r2SCAN+rVV10 run on ordered In0.5Ga0.5Se (space group #160) finished: electron DOS mass = 0.13 mₑ, smallest principal value of the conduction-band effective mass tensor = 0.13 mₑ, electron effective mass in the heaviest direction = 0.14 mₑ, vertical energy gap from the conduction band edge to the next band up = 1.86 eV, m*_DOS,h = 0.71 mₑ, effective hole mass m_h* along the direction of smallest mass = 0.13 mₑ
r2SCAN+rVV10 run on SrCl2·2H2O (space group #15) finished: volumetric mass density = 2.75 g/cm³, ΔE vs. competing phases = -10 meV/atom, cohesive energy = 3.90 eV per atom [experiment: density = 2.67 g/cm³]
DFT-PBE run on GePd6Si2 (space group #174), biaxially strained by -1.5% in the (0001) plane finished: length of lattice vector a = 6.524 Å, unit cell dimension c = 3.583 Å, volumetric mass density = 9.646 g/cm³, mean NN distance = 2.495 Å, minimum distance from Pd to its nearest neighbors = 2.442 Å, distance from palladium to the furthest atom in its first coordination sphere = 2.957 Å
DFT-HSE06 run on BSO4F (space group Cc) finished: calculated energy band gap = 8.94 eV
r2SCAN+rVV10 run on FeSe2Tl (space group #43) finished: volumetric mass density = 6.31 g/cm³, cohesive energy = 3.56 eV per atom
DFT-r2SCAN run on BiCsF6Pb (space group #2) finished: volumetric mass density = 6.37 g/cm³, ΔE vs. competing phases = 34 meV/atom, cohesive energy = 3.89 eV per atom
r2SCAN, from the optical spectrum run on Au2InLi4Sn (space group #160) finished: intraband plasma frequency = 6.62 eV
r2SCAN+rVV10 run on As5Re3SbSn (space group #64) finished: volumetric mass density = 10.88 g/cm³, cohesive energy = 4.63 eV per atom
anisotropic Eliashberg theory in PBEsol run on LiAl2 (space group I4/mmm) finished: T_c obtained by solving the anisotropic Eliashberg equations = 1.0 K
r2SCAN+U run on BaCo4O7Sn (space group #82) finished: volumetric mass density = 5.98 g/cm³, ΔE vs. competing phases = 14 meV/atom
PET-OMAD-S (machine-learned potential) run on GaN3ScY (space group #156) finished: B_0 = 187 GPa
DFT-PBE run on MnV3Zr2 (space group #166) finished: volumetric mass density = 6.76 g/cm³, ΔE vs. competing phases = -12 meV/atom, cohesive energy = 5.51 eV per atom, DOS(E_F) = 1.27 per eV per atom
r2SCAN+rVV10 run on AgO3Te (space group #11) finished: total magnetic moment per atom = 0.00 μB/atom
r2SCAN+rVV10 run on I6Nb2Se (space group #15) finished: total magnetic moment per atom = 0.00 μB/atom
DFT-HSE06 run on BiSbTe3 (space group #160) finished: calculated energy band gap = 0.64 eV
DFT-HSE06 run on AlCs3O3 (space group #12) finished: calculated minimum vertical gap between the valence and conduction bands = 4.31 eV
DFT-r2SCAN run on AsI2SbTe2 (space group #156) finished: ε_∞ = 14.57
revPBE run on niobium (space group #229) finished: near-Fermi-level density of states (DOS, window half-width ≈ 0.2 eV) = 1.567 states/eV per atom, mean Fermi velocity ⟨v_F⟩ = 5.434 10⁵ m/s, Drude ħω_p (rms average over x, y and z) = 8.969 eV, (ρλ)_avg over directions = 4.001 10⁻¹⁶ Ω m² [experiment: plasma energy = 7.21 eV (from infrared Drude fit, optical), product of resistivity and mean free path = 3.72 10⁻¹⁶ Ω m² (the material constant of Mayadas et al.)]
DFT-PBEsol run on δ-AuSn, biaxially strained by -1.6% in the (11-20) plane finished: electron-phonon coupling parameter = 0.509, electron mean free path (EMFP) at 300 K = 10.11 nm
r2SCAN+rVV10 run on HgP2Rb2Zn (space group #44) finished: volume = 27.4 Å3/atom
DFT-PBEsol run on B2 cobalt aluminide (space group #221) finished: B_0 = 194 GPa [experiment: bulk modulus = 162 GPa (CsCl type)]
LDA (VWN) run on AlB2-type yttrium diboride finished: near-Fermi-level density of states (DOS, window half-width ≈ 0.2 eV) = 0.327 states/eV per atom, mean Fermi velocity ⟨v_F⟩ = 6.044 10⁵ m/s
revPBE run on BaTiO3 (space group Amm2) finished: volume = 13.9 Å3/atom [experiment: volume = 12.85 Å³/atom (diffraction)]
DFT-HSE06 run on BrIPt2Te (space group #44) finished: calculated energy band gap = 1.14 eV